According to r2SCAN, K3Nb3Si2O13 (P-62c) has a mean atomic volume of 13 Å3/atom. Experimentally, K3Nb3Si2O13 (P-62c) has a volume of 13.44 Å³/atom (293 K, diffraction).
At the PET-MAD-S 1.6 (machine-learned potential) level, PtHfGe (Pnma, no. 62) shows a mean atomic volume of 17 Å3/atom.